First-principles data

* BaMgS2 (Pmmn): DFT-r2SCAN lattice constant a 4.246 Å, lattice constant b 5.048 Å, lattice constant c 9.493 Å, density 3.685 g/cm³, mean distance to the nearest neighbour 2.645 Å
* MnNi5Te (P4/mmm): DFT-r2SCAN (remark: metallic, and in good metals electrons carry most of the heat) bulk over shear modulus 2.18, longitudinal sound speed 5.13 km/s, transverse sound speed 2.74 km/s, mean sound speed 3.06 km/s, Debye temperature 385 K, minimum lattice thermal conductivity 1.1 W/(m K)
* Sr2CuO2I2 (I4/mmm): r2SCAN+U+rVV10 energy of formation -2.02 eV/atom
* GePS (Pnna): r2SCAN+rVV10 energy above hull 0.0 meV/atom, cohesive energy 3.79 eV/atom, density 3.34 g/cm³
* AgAlSnSe4 (Imma): DFT-r2SCAN bulk over shear modulus 2.81, longitudinal sound speed 4.12 km/s, transverse sound speed 2.02 km/s, mean sound speed 2.27 km/s, Debye temperature 234 K, minimum lattice thermal conductivity 0.54 W/(m K)
* SrAu2SiSe4 (I222): r2SCAN+rVV10 field gradient Vzz (Se) -25.0 ×10²¹ V/m², field gradient's asymmetry (Se) 0.73
* a-SiO1.45N0.36/Ga2AsP gate stack: DFT-r2SCAN (remark: a learned potential made the glass; this method failed its lab check) insulator density 2.407 g/cm³, insulator's optical permittivity 2.474
* CoSn (P6_3/mmc): SOGGA energy of formation -0.10 eV/atom; vs experiment: CoSn (P6/mmm): formation enthalpy -7 kcal/mol (298 K)
* Sr2AgIn3Sn4 (P-4m2): DFT-r2SCAN electrons per atom (filled shells, Ag 4d) 9.8, band centre from the Fermi level (filled shells, Ag 4d) -4.96 eV, electrons per atom (filled shells, In 5s) 1.2, band centre from the Fermi level (filled shells, In 5s) -6.24 eV, electrons per atom (filled shells, In 5p) 2.3, band centre from the Fermi level (filled shells, In 5p) -3.75 eV
* TiAgCu4 (F-43m), +4.5% shear strain between [001] and [110]: EAM (force field) lowest optical phonon at the zone centre (negative if imaginary) 48.07 cm⁻¹
* Lu0.625Gd0.375TaO4 (P2/c), random alloy: DFT-r2SCAN mean sizes of spin moments in atomic spheres (Gd) 6.86 μB
* melt-quenched amorphous Ga0.42Si0.3W0.2In0.08O1.95: r2SCAN+rVV10 (remark: a learned potential made the glass; the cells have voids; this method failed its lab check; its conductivities tend to be low) Allen-Feldman thermal conductivity (100 K) 0.328 W/(m K), Allen-Feldman thermal conductivity (150 K) 0.419 W/(m K), Allen-Feldman thermal conductivity (200 K) 0.477 W/(m K), Allen-Feldman thermal conductivity (250 K) 0.518 W/(m K), Allen-Feldman thermal conductivity (400 K) 0.589 W/(m K), Allen-Feldman thermal conductivity (500 K) 0.614 W/(m K)
* Pd2B on top of BeTe(001): r2SCAN with HSE06 band edges (remark: this method failed its lab check) electron barrier 1.68 eV, hole barrier 0.73 eV
* LaAuGe (P63mc), (10-10) surface, ending in half a plane of La over AuGe: DFT-r2SCAN tensile surface stress averaged over directions -0.6 N/m
* Ti4C2SbAs (P-6m2): DFT-r2SCAN unscreened plasma energy of free electrons 3.77 eV, least unscreened plasma energy over polarisations 2.60 eV, lowest plasmon 19.86 eV, plasmonic quality −ε1/ε2 at 633 nm 0.07, sunlight absorbed by an opaque piece 44 %, daylight through a 10 nm film 31 %
* Fe2F7 (R-3): r2SCAN+U largest atomic moment 4.08 μB, magnetisation 0.12 T, lead of parallel spins over the best other order -146 meV per magnetic atom
* ordered Sr2Ge0.5Si0.5 (R-3m): DFT-r2SCAN r2SCAN gap without the coupling 0.54 eV
* NaMgF3(010) (Pnma)/Cu2WS4(001) (I-42m) junction: r2SCAN+rVV10 with HSE06 band edges valence offset (film less substrate) -2.81 eV, conduction offset (film less substrate) 4.49 eV
* Mg2SnO4 (Pbam), hole transport: HSE06 + SOC highest power factor over relaxation time (300 K) 28 ×10¹⁰ W/(m K² s), highest power factor over relaxation time (600 K) 58 ×10¹⁰ W/(m K² s), highest power factor over relaxation time (900 K) 69 ×10¹⁰ W/(m K² s)
* Na2TlRhCl6 (R3): r2SCAN+rVV10 shifted to the HSE06 gap onset of direct absorption at 1 per μm 3.17 eV, theoretical onset above band gap 0.20 eV, onset of direct absorption at 10 per μm 3.20 eV, direct absorption at 589 nm 0.00 per μm, efficiency of an ideal solar cell 0.5 μm thick by direct absorption 2.8 %
* Cd2SnSiSb4 (I-4): SevenNet-l3i5 (machine-learned potential) volume 34.0 Å³/atom
* Cs3LiCd2F9 (P-3m1): DFT-r2SCAN mean field temperature 193 K, Curie Weiss temperature 190 K, magnon bandwidth 1530 meV
* ordered Zr0.5Ti0.5O2 (P2_12_12): DFT-r2SCAN theoretical band gap 3.16 eV; vs experiment: Zr0.5Ti0.5O2 (alloy, Pbcn): band gap 3.65 eV (diffuse reflectance at room temperature)
* φ-AgIn2 (I4/mcm), +1.5% uniaxial strain along [001], other dimensions held: SCAN+rVV10 density of states within about 0.2 eV of the Fermi level 0.380 states/eV per atom